First-principles data

## tetragonal Ti2Ag (I4/mmm, no. 139), ε_[001] = -0.5%, uniaxial
GGA-PBEsol results
frequency of the lowest Γ-point optical mode (negative values denote imaginary frequencies): 132.8 cm⁻¹

## cubic BaCaZnSn (F-43m, no. 216)
GGA-PBEsol results
remark: without LO-TO splitting
highest phonon wavenumber at q = 0 (without LO–TO splitting): 135 cm⁻¹

## orthorhombic NbV3O8 (Immm, no. 71)
r2SCAN+U results
ρ_calc: 4.96 g/cm^3
signed distance to the hull of all other phases (positive above): 17 meV atom⁻¹

## orthorhombic La3Pt2Cu2Si4 (Immm, no. 71)
r²SCAN results
incompressibility: 105 GPa

## tetragonal YNi2Si2 (I4/mmm, no. 139)
PET-OMat-S (machine-learned potential) results
volume: 14.9 Å³ per atom
lab value: volume = 14.97 Å³/atom (diffraction)

## monoclinic MgZn3W4O16 (P2, no. 3)
r²SCAN results
3d-projected electron count per Zn site in the occupied bands: 9.9
band center ε_3d − E_VBM of occupied Zn states: -3.99 eV
5d-projected electron count per W site in the occupied bands: 3.0
band center ε_5d − E_VBM of occupied W states: -4.19 eV
2p-projected electron count per O site in the occupied bands: 4.9
band center ε_2p − E_VBM of occupied O states: -2.60 eV

## C10H16ClN3O3 (P-1)
r2SCAN+rVV10 shifted to the HSE06 gap results
calculated absorption edge offset above Eg: 0.06 eV
direct optical absorption onset E_onset at 10 μm⁻¹: 2.78 eV
α_direct at λ = 589 nm: 0.00 per μm
η_max of an ideal 0.5 μm thick solar cell (direct transitions only): 7.6 %

## Ba2ZnV2O8 (P21/c)
r²SCAN results
incompressibility: 66 GPa

## Rb3PdH5 (P4/mbm), interstitial H, in equilibrium with the phases into which the crystal would decompose
r2SCAN with HSE06 band edges results
defect formation energy ΔHD,q (q = +1, EF = EV): -0.94 eV
defect formation energy ΔHD,q (q = 0, EF = EV): 1.35 eV
defect formation energy ΔHD,q (q = -1, EF = EV): 3.77 eV

## Ca2V3O8 (C2/m), neutral O vacancy, site 4i at 0.4 0 0.55, O-rich
r2SCAN+U results
formation energy E_f: 4.37 eV

## rhombohedral SnTl2Se2O8 (R-3m, no. 166)
HSE results
calculated bandgap: 4.24 eV

## monoclinic FePd2Cu2 (C2/m, no. 12)
r²SCAN results
site-projected magnetic moment of Fe: 3.36 Bohr magnetons
site-projected magnetic moment of Pd: 0.20 Bohr magnetons

## hexagonal Ca3AuGa3Ge2 (P-62m, no. 189)
r²SCAN results
color coordinate L*: 82
redness (a*): -4
CIELAB b*: 2
CIELAB chroma C*: 4

## barite-type CaSO4 (Pnma, no. 62)
r²SCAN results
calculated direct band gap: 7.00 eV

## triclinic C15H17N3 (P-1, no. 2)
r2SCAN+rVV10 results
CBM effective mass: 4.30 m₀

## tetragonal ZnGaSb2 (I-42d, no. 122)
r2SCAN+rVV10 results
density of states at the Fermi energy including spin-orbit interaction: 0.49 per eV per atom

## β-HfMo2O8 (C2/c, no. 15), +1% (001) biaxial strain
GGA-PBEsol results
frequency of the lowest Γ-point optical mode (negative values denote imaginary frequencies): 66.12 cm⁻¹
one-third of the trace of the high-frequency dielectric tensor: 4.821
long-wavelength refractive index n∞ averaged over polarisation directions: 2.196

## orthorhombic LaMnGa4 (Pmma, no. 51)
r²SCAN results
nearest-neighbour Mn–Ga distance: 2.40 Å
nearest-neighbour La–Mn distance: 3.09 Å

## tetragonal Ba3TiO5 (I4/mcm, no. 140)
r²SCAN results
conduction-band density-of-states effective mass: 1.9 m₀
effective density of states in the conduction band at 300 K: 6.8e+19 per cm³
E_CB2 − E_CB1: 0.46 eV
effective mass of holes: 1.4 m₀
hole density-of-states effective mass: 8.3 m₀
effective density of states for holes at T = 300 K: 6e+20 per cm³

## trigonal Y3PTe2 (P-3m1, no. 164), (10-10) face, 14.3-Å-thick slab
GGA-PBEsol results
electronic DOS in a window of about ±0.2 eV centered on the Fermi energy: 0.552 states/eV per atom

## monoclinic CsAlTe2 (C2/c, no. 15)
r2SCAN+rVV10 results
nearest-neighbour Al–Te distance: 2.62 Å
nearest-neighbour Cs–Te distance: 3.94 Å

## monoclinic Ca3Ga2 (C2/c, no. 15)
r²SCAN results
real relative permittivity (n² − k²) at 633 nm: -8.3
imaginary part of the dielectric function at 633 nm: 14

## orthorhombic Ca2Pt2Si3 (Cmcm, no. 63)
r²SCAN results
real relative permittivity (n² − k²) at 633 nm: 7.0
imaginary part of the dielectric function at 633 nm: 13

## HfSiO4 (I41/amd), La on Hf's site next to Si on Hf's site
HSE results
binding energy (La_{Hf}^{-} + Si_{Hf}^{+} -> (La_{Hf}-Si_{Hf})^{0}, positive if bound): 0.80 eV
binding energy (La_{Hf}^{-} + Si_{Hf}^{0} -> (La_{Hf}-Si_{Hf})^{-}, positive if bound): 0.34 eV
binding energy (La_{Hf}^{-} + Si_{Hf}^{-} -> (La_{Hf}-Si_{Hf})^{2-}, positive if bound): 0.11 eV
binding energy (La_{Hf}^{-} + Si_{Hf}^{2-} -> (La_{Hf}-Si_{Hf})^{3-}, positive if bound): -0.32 eV

## tetragonal Sc3AgIn2 (P4/mmm, no. 123)
r²SCAN results
d ln M/d ln V: 0.48
bulk modulus: 76.4 GPa

## melt-quenched amorphous (Zr0.36Si0.35Hf0.23Ti0.06)O2
r2SCAN+rVV10 results
remark: a learned potential made the glass
density d: 5.05 g/cm^3

## trigonal Pd2Si (P31m, no. 157), Na_{Si} (site 2 of 2), 1/9 substitution
r²SCAN results
substitutional energy: 1.65 eV

## CeCo2P2 (I4/mmm)
r²SCAN results
(ρλ)_max (worst transport axis): 223 ×10⁻¹⁶ Ω m²

## tetragonal V5Mn4Ir (P4/mmm, no. 123)
r²SCAN results
real relative permittivity (n² − k²) at 633 nm: 2.4
imaginary part of the dielectric function at 633 nm: 21

## triclinic AuPS4 (P-1, no. 2), conduction electrons
r2SCAN + SOC results
remark: The undoped crystal's own electrons and holes change the coefficient by 10 μV/K or more up to 10¹⁸ per cm³ at 900 K, and the second set's often at heavier doping and lower temperature too. Those values hang on the gap, and on giving electrons and holes the same relaxation time. r2SCAN usually makes a gap too narrow. HSE06 gives these bands a gap of 1.90 eV
thermoelectric power (TEP) at 300 K with doping of 1e+18 per cubic centimetre: -536 μV/K
thermoelectric power (TEP) at 300 K with doping of 1e+19 per cubic centimetre: -340 μV/K
thermoelectric power (TEP) at 300 K with doping of 1e+20 per cubic centimetre: -160 μV/K
thermoelectric power (TEP) at 300 K with doping of 1e+21 per cubic centimetre: -58 μV/K

## tetragonal AuAg8 (I4/mmm, no. 139), +1.5% (001) biaxial strain
EAM (force field) results
E(ε) − E(0): 1.704 meV atom⁻¹
average in-plane stress (tensile positive): 1.004 GPa

## monoclinic TaMoC (C2/m, no. 12)
r²SCAN results
density of states at the Fermi energy including spin-orbit interaction: 0.37 per eV per atom